Simulation summary

scandium hafnium nitride ScHf₃N₂ (space group P3̄m1)
functional: r2SCAN meta-GGA
average QTAIM atomic volume of Sc: 10.8 Å³
average QTAIM atomic volume of Hf: 19.3 Å³
average QTAIM atomic volume of N: 12.5 Å³

AgGa(SO4)2 (space group C2/m), (11-1) surface
functional: r2SCAN meta-GGA
E_surf: 0.5 J/m²

titanium nickel oxide Ti₄Ni₂O (space group Fd3̄m)
functional: r2SCAN+D4
formation energy per atom: -1.2 eV/atom

yttrium nickel antimonide YNiSb (space group F4̄3m)
functional: Boltzmann equation in r2SCAN+rVV10
off-diagonal fraction κOD/κL at room temperature (BTE, r2SCAN): 0.96 %
ratio of κL in the most conductive direction to that in the least conductive at room temperature (Boltzmann transport, r²SCAN): 1.00
lattice thermal conductivity along the least conductive direction at room temperature (BTE, r2SCAN): 9.77 W/(m·K)
average phonon broadening relative to mode frequency at room temperature from the BTE with the r2SCAN functional: 0.76 %
r2SCAN BTE lattice thermal conductivity at room temperature, averaged over x, y and z: 9.77 W/(m·K)
measured: thermal conductivity = 2.3 W/(m K) (300 K, lattice part)

intermetallic ErGa₃ (space group Pm3̄m)
functional: r2SCAN meta-GGA
C11: 131 GPa
C12: 49.4 GPa
C44: 41.0 GPa

C₃H₈Cl₅N₂NaO₂Os (100) surface (space group P1̄), terminated by Cl (out of H₂ClO) over H₂O (out of H₂ClO) and Cl
functional: r2SCAN+rVV10
ESS − EV (filled surface states): 0.31 eV
bulk CBM minus lowest unoccupied surface-state energy: 0.12 eV
mean tensile surface stress (τ11 + τ22)/2: -0.1 N/m

CsCdBr3 (space group P63/mmc)
functional: r2SCAN+rVV10
C11: 33.8 GPa
C12: 11.9 GPa
C13: 7.8 GPa
C33: 38.2 GPa
C44: 1.3 GPa

yttrium niobium oxide YNbO₄ (space group C2/m)
functional: HISS
remark: doubtful
hole effective mass (harmonic mean over directions): 7.458 m₀

tungsten ruthenium selenide W₂RuSe₄ (space group P1̄), (001) face, slab thickness = 13.4 Å
functional: HSE06 hybrid DFT
computed E_gap: 1.1 eV

Ni2Cu3Zn3 (space group Pmmm)
functional: r2SCAN meta-GGA
formation energy per atom: -0.1 eV/atom

intermetallic Sc₆RhZn₅ (space group Cmmm)
functional: r2SCAN meta-GGA
ε″ (interband, 3 eV): 11
ε″ (interband, 5 eV): 8.7

ReSi (space group P213)
functional: r2SCAN meta-GGA
plasma energy: 3.65 eV
RMS Fermi velocity: 3.34 ×10⁵ m/s
ρλ: 13.2 ×10⁻¹⁶ Ω m²

LaAu3Ga3 (space group Pmmn)
functional: r2SCAN meta-GGA
N_5d(EF) of La in states/(eV·La atom): 0.56
N_4f(EF) of La in states/(eV·La atom): 0.088
N_5d(EF) of Au in states/(eV·Au atom): 0.067
N_4s(EF) of Ga in states/(eV·Ga atom): 0.051
N_4p(EF) of Ga in states/(eV·Ga atom): 0.28

iron tin fluoride FeSnF₄ (space group P1̄), (100) face, terminated by F over Fe, from the bulk band edges
functional: HSE06 hybrid DFT
surface ionisation energy: 5.5 eV

KAgTeF₆ (space group P3)
functional: r2SCAN meta-GGA
V/N: 16 Å³ per atom

intermetallic V₅Cr (space group Cmmm)
functional: GGA-PBEsol
ΘD (elastic): 316.5 K

γ-Ge₃N₄ (space group Fd3̄m)
functional: r2SCAN meta-GGA
lattice parameter along the a axis: 8.215 angstrom
volumetric mass density: 6.563 g/cm3
mean nearest-neighbour (NN) spacing: 1.921 angstrom
average distance between Ge and its 4 nearest neighbours: 1.958 angstrom
measured: a = 8.213 Å (powder, X-ray diffraction), density = 6.57 g/cm³ (γ, spinel)

c-Si, Te_Si-Sn_Si associate
functional: r2SCAN meta-GGA
pair binding energy (positive if bound) for Sn_Si (q = 0) + Te_Si (q = +2) ⇌ (Sn_Si–Te_Si) (q = +2): 0.18 eV
pair binding energy (positive if bound) for Sn_Si (q = 0) + Te_Si (q = +1) ⇌ (Sn_Si–Te_Si) (q = +1): 0.14 eV
pair binding energy (positive if bound) for Sn_Si (q = 0) + Te_Si (q = 0) ⇌ (Sn_Si–Te_Si) (q = 0): 0.12 eV

Ca₂InGa₂GeSi₂O₁₂F (space group P2₁/m)
functional: r2SCAN meta-GGA
DOS effective mass of electrons mde: 0.46 m₀
hole density-of-states effective mass: 18.25 m₀
smallest splitting between the lowest and next conduction bands near the conduction band minimum: 1.51 eV
effective electron mass mn* in the direction of lowest mass: 0.41 m₀
electron effective mass in the heaviest direction: 0.54 m₀
energy separation to the next conduction band at the CBM: 1.66 eV

C₁₀H₁₅N₉Zn (space group P1̄)
functional: r2SCAN+rVV10 shifted to the HSE06 gap
energy at which direct absorption first reaches 1 per micrometre: 3.21 eV
computed absorption onset relative to the band gap: 0.04 eV
energy at which direct absorption first reaches 10 per micrometre: 3.74 eV
linear absorption coefficient (direct transitions, 589 nm): 0.00 per μm
η_max of an ideal 0.5 μm thick solar cell (direct transitions only): 2.7 %

ScF3 (space group Pm-3m)
functional: r2SCAN meta-GGA
electron effective mass m*: 1.80 m₀

CH3LaO7S (space group P43)
functional: r2SCAN and r2SCAN+rVV10
εs: 8

potassium yttrium telluride K₂YTe₃ (space group P2/m)
functional: r2SCAN meta-GGA
formation energy per atom: -1.4 eV/atom

vanadium carbide V₄C₃ (space group R3̄m), (112̄0) face, slab thickness = 5.8 Å
functional: GGA-PBEsol
E_surf: 3.6 J/m²

Heusler ScAg₂In (110) surface, terminated by ScAg₂In over ScAg₂In
functional: r2SCAN meta-GGA
mean tensile surface stress (τ11 + τ22)/2: 1.7 N/m

C₁₄H₁₃BrO₃ (space group P1̄)
functional: HSE06 hybrid DFT
computed smallest direct gap: 4.41 eV
computed SOC-corrected band gap: 4.40 eV

LiScBr4 (space group P2/m), temperature: 300
functional: Boltzmann equation in PET-MAD, on a structure that the potential relaxed and DFT didn't
mean relative phonon linewidth at room temperature (BTE, machine-learning potential): 55.35 %

titanium ruthenium molybdenum nitride TiRu₂MoN₄ (space group P3̄m1)
functional: mBEEF
V/N: 10 Å³ per atom

lanthanum manganese indium sulfide La₂MnInS₅ (space group Cmc2₁)
functional: r2SCAN meta-GGA
Mn–S nearest-neighbor distance: 2.35 angstrom
In–S nearest-neighbor distance: 2.75 angstrom
La–S nearest-neighbor distance: 2.93 angstrom

strontium phosphide Sr₅P₈ (space group C2/m), T = 600 K
functional: r2SCAN+rVV10
κL along a: 1.5 W/(m·K)
LTC along the b-axis: 1.5 W/(m·K)
lattice thermal conductivity along [001]: 1.6 W/(m·K)

Rh8Co (space group I4/mmm), at 4 GPa
functional: GGA-PBEsol
remark: doubtful: two programs disagree under PBEsol
largest atomic spin magnetic moment: 1.053 Bohr magnetons

CuCdF4 (space group I4/mcm)
functional: r2SCAN meta-GGA
high-frequency edge of the phonon DOS: 557 cm^-1
frequency of the highest longitudinal optical (LO) mode at the Γ point: 544 cm^-1
centroid of the phonon DOS: 253 cm^-1
ΘD from the first moment of the phonon DOS: 485 K
maximum phonon gap: 30 cm^-1
zero-point vibrational energy: 47.0 meV per atom